First-principles data

rhombohedral thallium neptunium bromide (TlNpBr6) (space group R-3) | HSE06 | calculated minimum direct band gap: 1.51 eV
trigonal lithium manganese plutonium oxide (LiMnPuO6) (space group P-31c) | r²SCAN+U | net magnetization: 0.45 T
tetragonal Ca-Mg-Au-Zn compound Ca2MgAu4Zn3 (space group P-4m2) | r2SCAN | imaginary part of the interband dielectric function at 0.5 eV: 118 | imaginary part of the interband dielectric function at 0.75 eV: 72 | imaginary part of the interband dielectric function at 1 eV: 46 | imaginary part of the interband dielectric function at 1.25 eV: 31 | imaginary part of the interband dielectric function at 1.5 eV: 18 | imaginary part of the interband dielectric function at 2 eV: 8.8
monoclinic La-Sc-Rh compound La2Sc3Rh2 (space group C2/m) | r2SCAN | bulk resistivity times mean free path along the axis where the product is largest: 22.1 ×10⁻¹⁶ Ω m² | spin polarization of the current: 21 %
monoclinic barium silver vanadium sulfide (BaAgVS4) (space group P2_1/m) | r²SCAN+rVV10 | sulfur 3p occupation number per atom: 4.8 | DOS-weighted average of E − E_VBM over occupied S 3p states: -2.47 eV
tetragonal Ti-Mo-Co compound Ti5MoCo4 (space group P4/mmm) | PBEsol | DOS within ~0.2 eV of EF: 1.020 states/eV per atom
tetragonal lanthanum rhodium gold carbide (La2RhAuC) (space group P4/mmm) | r2SCAN | N(EF) including spin-orbit coupling: 0.41 per eV per atom
Nb2FePtSn2 (space group I-42d) | r2SCAN | vibrational Helmholtz free energy at 50 K: 33 meV per atom | vibrational Helmholtz free energy at 100 K: 30 meV per atom | vibrational Helmholtz free energy at 200 K: 13 meV per atom | vibrational Helmholtz free energy at 298 K: -15 meV per atom | vibrational Helmholtz free energy at 600 K: -143 meV per atom | vibrational Helmholtz free energy at 1000 K: -372 meV per atom
tetragonal scandium titanium tin nitride (Sc2TiSnN) (space group P4/mmm) | r2SCAN | a: 4.497 Å | length of lattice vector c: 4.113 Å
monoclinic indium tin sulfide (In2Sn3S7) (space group P2_1/m) | r2SCAN | maximum polar-mode LO frequency ωLO: 320 cm⁻¹
tetragonal ordered Zr2In0.5Ga0.5 (space group I422) | PET-OMAD-S (machine-learned potential) | B0: 100 GPa
orthorhombic Mg2SnGeN4 (space group Pmn2_1), interstitial hydrogen (H_i), growth conditions giving the lowest defect formation energy | r²SCAN with HSE06 band edges | formation energy with the Fermi level at midgap: 0.58 eV
VO2F (space group Cc) | r2SCAN | V–O nearest-neighbor distance: 1.60 Å | V–F nearest-neighbor distance: 1.93 Å
tetragonal Fe-Ir-Zn-Ga compound FeIr4ZnGa2 (space group P4/mmm) | LDA | formation enthalpy: -0.26 eV per atom
monoclinic barium yttrium oxide (Ba2Y2O5) (space group C2/m), nitrogen dopant on an oxygen site (N_O), 4i site, fractional coordinates 0.34, 0, 0.62, growth regime where this defect forms most readily | r²SCAN with HSE06 band edges | defect formation energy at the valence band maximum (q = +1): 1.07 eV | defect formation energy at the valence band maximum (q = 0): 1.97 eV | defect formation energy at the valence band maximum (q = -1): 3.80 eV
monoclinic Ge2V2O7 (space group C2/c), at 600 kelvin | r²SCAN+U | 50% thermal conductivity accumulation frequency: 48 cm⁻¹ | 90% thermal conductivity accumulation frequency: 228 cm⁻¹
tetragonal Zr-Co-Au compound Zr2Co2Au (space group P4/mbm), neutral vacancy on the cobalt sublattice (V_Co), 30 atoms per supercell | PBEsol+DMFT | largest screened d-shell local moment in the paramagnetic phase: 0.209 μB | maximum equal-time d-shell moment: 1.426 μB
orthorhombic tantalum germanide (Ta2Ge) (space group Pnma) | r2SCAN | mean Bader charge on tantalum atoms: 0.69 e | mean Bader charge on germanium atoms: -1.37 e
cubic BaZrO3(110)/tetragonal BaTiO3(100) interface | r²SCAN+rVV10 | W_sep: 1.93 J m-2 | d_min (film–substrate): 1.84 Å | potential step due to the interface dipole: -0.195 eV
monoclinic lutetium tungsten oxide (Lu2WO6) (space group P2/c) | r²SCANh | mean atomic volume: 11.9 Å3/atom; vs lab value: volume = 11.96 Å³/atom (300 K, diffraction)
monoclinic Zr-Ti-Bi compound Zr4TiBi (space group C2/c) | r2SCAN | Bi NQCC (absolute value): 309 MHz | maximum bismuth nuclear quadrupole resonance (NQR) frequency: 51.2 MHz
orthorhombic aluminium tetraoxycarbide (space group Cmc2_1), vanadium dopant on an aluminum site, Wyck. 4a, frac. coords. 0 0.4 0.08, most defect-favoring growth limit | r²SCAN with HSE06 band edges | defect formation energy at the valence band maximum (q = 0): 3.13 eV | defect formation energy at the valence band maximum (q = -1): 8.21 eV
Li4PbSb2 (space group R-3m) | PET-MAD-S 1.6 (machine-learned potential) | lowest optical phonon frequency at Γ (imaginary shown as negative): 51.78 cm⁻¹
monoclinic lithium tantalum oxide (Li5TaO5) (space group C2/m), (110)-oriented surface, outermost layer a half layer of O, subsurface Li | r2SCAN | E_surf: 0.87 J m-2